DFT results

[DFT (r2SCAN)] aluminum phosphate [P2/c, no. 13]: calculated direct gap Eg^dir = 6.14 eV
[r²SCANh] Sr4Lu6O13 [P21/m, no. 11]: calculated direct gap Eg^dir = 4.81 eV, ρ = 8.16 g/cc, decomposition energy (negative if stable) = 26 meV per atom
[hybrid DFT (HSE06)] beta-silicon tetrabromide: calculated direct gap Eg^dir = 5.46 eV
[hybrid DFT (HSE06)] coffinite (uranium(IV) silicate): calculated direct gap Eg^dir = 3.15 eV
[DFT (r2SCAN)] ZnSc2O4 [Fd-3m]: calculated direct gap Eg^dir = 3.66 eV
[r²SCAN+rVV10] CoMn2O4 [I41/a]: calculated direct gap Eg^dir = 0.31 eV
[hybrid DFT (HSE06)] potassium tetrafluoroaurate [Cc, no. 9]: calculated direct gap Eg^dir = 4.87 eV
[HSEsol] LaOBr [P213]: calculated direct gap Eg^dir = 5.95 eV, ρ = 5.91 g/cc [observed: LaOBr (P4/nmm): optical gap 5.35 eV (powder, diffuse reflectance edge); LaOBr (PbFCl type, P4/nmm): density 6.11 g/cm³ (X-ray density from lattice constants, X-ray diffraction)]
[hybrid DFT (HSE06)] Na2FeSiSe4 [I-4, no. 82]: calculated direct gap Eg^dir = 3.03 eV
[hybrid DFT (HSE06)] silver selenide [P4212, no. 90]: calculated direct gap Eg^dir = 1.34 eV [observed: Ag2Se (P212121): band gap 0.2 eV (polycrystal)]
[DFT (r2SCAN)] SrTeS3 [P212121, no. 19]: calculated direct gap Eg^dir = 2.69 eV
[DFT (r2SCAN)] lithium hexafluoroaurate [R-3c, no. 167]: calculated direct gap Eg^dir = 2.68 eV